DFT results

MgS(01$\bar{1}$2) [No. 160], half a layer of S termination above Mg, S and Mg, from the bulk band edges by r²SCAN → conduction band minimum below the vacuum level 2.59 eV
Nb2WRh9 [P4/mmm] by r²SCAN → DOS at the Fermi level (SOC included) 0.52 per eV per atom, spin-orbit-corrected cohesive energy E$_{coh}$ 6.10 eV/atom
Ti$_2$VNi$_9$ [No. 187] by r²SCAN → mass per unit volume 8.31 g/cm³, energy above the convex hull of competing phases 19 meV per atom, atomisation energy per atom 5.03 eV/atom, electronic density of states at the Fermi level N(E$_F$) 0.45 per eV per atom
Ba$_3$Si$_2$B$_6$O$_{16}$ [No. 2], O 1s core-level photoemission, reference: IrO2, in space group 136 by r²SCAN → E$_B$ referred to the valence-band maximum (VBM) 529.56 eV, core-level binding energy shift -0.44 eV, initial-state shift -3.34 eV, screening contribution to the core-level shift 2.91 eV
In$_{0.9375}$Ga$_{0.0625}$As$_{0.0625}$P$_{0.9375}$/In$_{0.625}$Al$_{0.375}$As$_{0.8125}$P$_{0.1875}$, strained to InP (001) by HSE06 + spin-orbit coupling → conduction band lineup (second layer measured from the first layer) 0.158 eV, valence band lineup (first layer measured from the second layer) -0.133 eV, calculated bandgap of the first layer 1.301 eV, calculated bandgap of the second layer 1.326 eV
Tl2SmP2S7 [C2/c, #15] by r²SCAN+rVV10 → avg. Bader vol. (Tl) 31.5 Å^3, avg. Bader vol. (Sm) 17.7 Å^3, avg. Bader vol. (P) 9.9 Å^3, avg. Bader vol. (S) 28.3 Å^3
SrCr2SnO6 [R3] by r²SCAN+U → Sr-projected ⟨ω$_{ph}$⟩ 155 cm^-1, Cr-projected ⟨ω$_{ph}$⟩ 310 cm^-1, Sn-projected ⟨ω$_{ph}$⟩ 201 cm^-1, O-projected ⟨ω$_{ph}$⟩ 450 cm^-1
Mg$_2$Rh$_3$In [No. 123] by r²SCAN → interband contribution to ε$_2$ at 3 eV 8.8, interband contribution to ε$_2$ at 5 eV 8.1
MoN$_2$ [No. 194] by HSE06 + spin-orbit coupling → equilibrium electron-hole pair density of the undoped crystal at 900 K 1.9e+16 cm^-3
Ca$_2$PdCuP$_2$ [No. 187] by GGA-PBEsol → bulk modulus 85 GPa
LiSiBO$_4$ [No. 82], T = 600 K by r²SCAN → wavenumber below which vibrational modes carry 50% of the heat current 137 cm^-1, wavenumber below which vibrational modes carry 90% of the heat current 319 cm^-1
platinum(111) in contact with orthorhombic perovskite-structured strontium hafnate (001) by r²SCAN+rVV10 (remark: this method failed a lab check: a work of adhesion's change between two substrates) → interface separation energy 1.44 J/m^2, effective work of adhesion min(W$_{sep}$, 2γ_metal) 1.44 J/m^2, wetting angle θ 108 degrees
Li$_2$LaBiTe$_4$ [No. 10] by PET-OMAD-S (machine-learned potential) → ΔH$_f$ -0.87 eV/atom
InSe$_3$ [No. 1], O$_{\mathrm{Se}}$ defect, at (0.56, 0.9, 0.86) on Wyckoff site 1a, growth optimized to form this defect by r²SCAN+rVV10 with HSE06 band edges (remark: further charges may be stable) → defect formation energy at mid-gap 1.03 eV
Na$_3$Bi$_2$VSe$_6$ [No. 12] by r²SCAN+rVV10 → ΔE$_{hull}$ 26 meV per atom, atomisation energy per atom 3.40 eV/atom, mass per unit volume 5.70 g/cm³, formation energy per atom including spin-orbit coupling -0.879 eV/atom
C$_{17}$H$_{18}$O$_4$S [No. 4] by r²SCAN+rVV10 → ΔE(VB1–VB2) 0.00 eV
Ru$_4$IrGa$_5$ [No. 123], 193Ir Mössbauer spectroscopy by r²SCAN → Ir isomer shift relative to Ir metal -1.16 mm/s
RbPbIO$_6$ [No. 182] by r²SCAN → calculated direct gap E$_g$^dir 2.19 eV, calculated band gap in the presence of spin-orbit coupling 2.07 eV
Sr2YCoO6 [I4/mmm] by r²SCAN+U → Co-site V$_{zz}$ 14.5 ×10²¹ V/m², asymmetry parameter of the electric field gradient at Co 0.00, magnitude of the Co quadrupole coupling constant 148 MHz, Co NQR frequency ν$_{NQR}$ (highest line) 31.6 MHz
RbLiZrF$_6$ [No. 149] by r²SCAN → mass per unit volume 3.198 g/cm³, avg. NN distance r$_{NN}$ 2.109 Å, cell parameter a 5.412 Å, cell length c 6.092 Å, mean bond length between the Zr site and its 6 nearest neighbours 2.016 Å
K$_2$FeF$_5$ [No. 62] by r²SCAN+U → ΔH$_f$ -2.92 eV/atom
Sr$_2$Cu$_2$CoO$_2$S$_2$ [No. 139] by r²SCAN → ΔE$_{hull}$ 65 meV per atom, atomisation energy per atom 4.64 eV/atom, mass per unit volume 5.38 g/cm³
TiHf$_3$S$_5$Se$_3$ [No. 156] by optB86b-vdW (remark: doubtful: it includes the strain energy of another functional's geometry) → ΔH$_f$ -1.52 eV/atom
wurtzite BP [P63mc] by r²SCAN → net spin moment 0.00 μB/atom
ordered Hg$_{0.25}$Zn$_{0.75}$Sb$_2$ [No. 4], temperature: 600, bands: hse06, carriers: holes, doping: 19 by phonons at Γ and the response to a field (r²SCAN+rVV10) → total (electronic + ionic) dielectric constant passed to AMSET 15.0, polar phonon effective energy ħω_eff 11 meV
La3LuO6 [P3m1], at 10 GPa by HSE06+BSE (remark: doubtful) → lowest direct exciton binding energy 0.509 eV, index of refraction at 589 nm (excitons included) 2.199
AlMoO$_3$ [No. 194], temperature: 300 by Boltzmann equation in PET-OMat, on a structure that the potential relaxed and DFT didn't (remark: without scattering by spins) → BTE-calculated LTC along the b axis at room temperature using a machine-learning force field (MLFF) 63.66 W/(m K), lattice thermal conductivity along the c axis at room temperature (BTE, MLIP) 38.52 W/(m K)
GeP$_3$ [No. 166] by r²SCAN+rVV10 → r.m.s. amplitude of thermal vibration of Ge along the c-axis at T = 298 K 0.097 Å, √⟨u_⊥c²⟩ of Ge at 298 K 0.085 Å, r.m.s. amplitude of thermal vibration of P along the c-axis at T = 298 K 0.093 Å, √⟨u_⊥c²⟩ of P at 298 K 0.080 Å
CaNi2Sn2 [C2/m] by r²SCAN → DOS at the Fermi level (SOC included) 0.56 per eV per atom
Cu2ZnI4 [I-42m], +2% uniaxial strain along [100] by GW (G₀W₀@r²SCAN) → calculated smallest direct gap 2.874 eV [experiment: Cu2ZnI4 (I-42m): band gap = 3.1 eV (film, optical absorption)]
LiEuGe$_2$ [No. 62] by r²SCAN → nearest-neighbour Ge–Ge distance 2.49 Å, NN Li–Ge separation 2.65 Å, NN Eu–Ge separation 3.13 Å
Ti$_5$Bi [No. 65] by r²SCAN → volume scaling exponent of the magnetic moment 2.55, B 100 GPa